When Ag6InSn (Cmme) (2 + 2 superlattice) is calculated with DFT (PBEsol), the density of states within about 0.4 eV of the Fermi level is 0.256 states/eV per atom. We ran DFT (PBEsol) on ordered Sn0.1Ge0.9 (Imm2, no. 44) and found that its density of states within about 0.4 eV of the Fermi level is 0.057 states/eV per atom, its shear modulus (Hill average) is 42.82 GPa, its Young's modulus (Hill average) is 104.9 GPa, its Poisson's ratio (Hill average) is 0.225, its Vickers hardness (empirical estimate) is 6.466 GPa and its longitudinal speed of sound in a polycrystal is 4.744 km/s. We ran HSE06 hybrid DFT on a Si dopant on a Ge site (Si_Ge) in tungsten digermanide (I4/mmm, no. 139) (1/18 substitution) and found that its density of states within about 0.4 eV of the Fermi level is 0.144 states/eV per atom. We ran rMS-RPBEl on hexagonal Re2U (+2% uniaxial strain parallel to [0001]) and found that its density of states within about 0.4 eV of the Fermi level is 1.710 states/eV per atom. When a neutral Cu vacancy in YCuSi (P63/mmc) (24-atom cell) is calculated with r2SCAN meta-GGA, the density of states within about 0.4 eV of the Fermi level is 0.380 states/eV per atom. When AuB2SiV4 (Amm2, no. 38) is calculated with r2SCAN+D3(BJ), the density of states within about 0.4 eV of the Fermi level is 0.561 states/eV per atom. When 4H-NbSe2 (P-6m2) is calculated with r2SCAN+rVV10, the density of states within about 0.4 eV of the Fermi level is 0.720 states/eV per atom. We ran r2SCAN+SOC on a neutral N vacancy (V_N) (site 4 of 4) in CN4TiW4 (Amm2, no. 38) (50-atom supercell) and found that its density of states within about 0.4 eV of the Fermi level is 0.370 states/eV per atom. Experiment gives LaFeO3 (Pnma) an ordered moment of 3.77 μB (powder, for Fe, time-of-flight neutron diffraction). When cubic lanthanum iron oxide is calculated with r2SCAN+rVV10, the density of states within about 0.4 eV of the Fermi level is 0.316 states/eV per atom, the spin polarisation near the Fermi level is -39.79 % and the largest spin moment on one atom is 3.527 μB. When NbO8Ti3 (Cm, no. 8) is calculated with OFR2, the density of states within about 0.4 eV of the Fermi level is 0.532 states/eV per atom. We ran rev-vdW-DF2 on S6SeTeZr4 (P3m1, no. 156) (same cell size and shape as Pt4S6SeTe) and found that its density of states within about 0.4 eV of the Fermi level is 0.239 states/eV per atom. When a Cu dopant on a Zn site (Cu_Zn) in ordered Mg2.5Zn0.5Ag (Pbam, no. 55) (1/4 substitution) is calculated with HSE12s, the density of states within about 0.4 eV of the Fermi level is 0.255 states/eV per atom. We ran r2SCAN+rVV10 on Pt substituting for Ni (site 3 of 3) in Co3Ni5 (Cmmm) (1 in 20) and found that its density of states within about 0.4 eV of the Fermi level is 0.906 states/eV per atom, its spin polarisation near the Fermi level is -69.81 %, its net spin moment of the cell is 37.04 μB and its largest spin moment on one atom is 2.031 μB. When neutral interstitial Sn (Sn_i) in Ge3Si8Sn3 (P1, no. 1) (42-atom supercell) is calculated with DFT (PBEsol), the density of states within about 0.4 eV of the Fermi level is 0.139 states/eV per atom. When a neutral Au vacancy in PdAu2Zn2 (R-3m) (35-atom cell) is calculated with HSE06 hybrid DFT, the density of states within about 0.4 eV of the Fermi level is 0.206 states/eV per atom. When a neutral Cu vacancy (V_Cu) in AlCu2Te4Zn (I-42m, no. 121) (32-atom supercell) is calculated with DFT (PBEsol), the density of states within about 0.4 eV of the Fermi level is 0.512 states/eV per atom. We ran r2SCAN meta-GGA on NbAl (P4/mmm) and found that its density of states within about 0.4 eV of the Fermi level is 0.504 states/eV per atom, its elastic constant C11 is 319.9 GPa, its elastic constant C12 is 35.56 GPa, its elastic constant C13 is 111.5 GPa, its elastic constant C33 is 216.6 GPa and its elastic constant C44 is 113.5 GPa. We ran r2SCAN meta-GGA on Ir2Zn2B (P4/mbm) and found that its density of states within about 0.4 eV of the Fermi level is 0.311 states/eV per atom. When a Cu dopant on a Mn site (Cu_Mn) (5-fold site) in trimanganese dinitride (P4/mmm, no. 123) (1/24 substitution) is calculated with r2SCAN meta-GGA, the density of states within about 0.4 eV of the Fermi level is 0.296 states/eV per atom, the spin polarisation near the Fermi level is 3.99 %, the net spin moment of the cell is 4.68 μB and the largest spin moment on one atom is 3.549 μB. We ran r2SCAN meta-GGA on a neutral Al vacancy (V_Al) in Al2GaZr (I4/mmm, no. 139) (36-atom supercell) and found that its density of states within about 0.4 eV of the Fermi level is 0.362 states/eV per atom. We ran DFT (PBEsol) on a K dopant on a Sr site (K_Sr) (next to 5 F and 4 O) in FMnO3Sr2 (P4/nmm, no. 129) (x_K = 12.5%) (remark: not the ground state) and found that its density of states within about 0.4 eV of the Fermi level is 0.195 states/eV per atom, its spin polarisation near the Fermi level is 87.56 %, its net spin moment of the cell is 14.98 μB and its largest spin moment on one atom is 3.188 μB. When a neutral Al-on-Ga antisite (Al_Ga) in ordered PdGa0.25Al0.75 (R3, no. 146) (32-atom supercell) is calculated with vdW-DF3-opt2, the density of states within about 0.4 eV of the Fermi level is 0.276 states/eV per atom. We ran r2SCAN meta-GGA on a neutral Pd vacancy (V_Pd) (site 1 of 2) in HfPd2PtTe8 (P3m1, no. 156) (36-atom supercell) and found that its density of states within about 0.4 eV of the Fermi level is 0.388 states/eV per atom. When a neutral Zn vacancy (V_Zn) (next to 12 Zn) in AgHfZn14 (Amm2, no. 38) (32-atom supercell) is calculated with r2SCAN meta-GGA, the density of states within about 0.4 eV of the Fermi level is 0.305 states/eV per atom.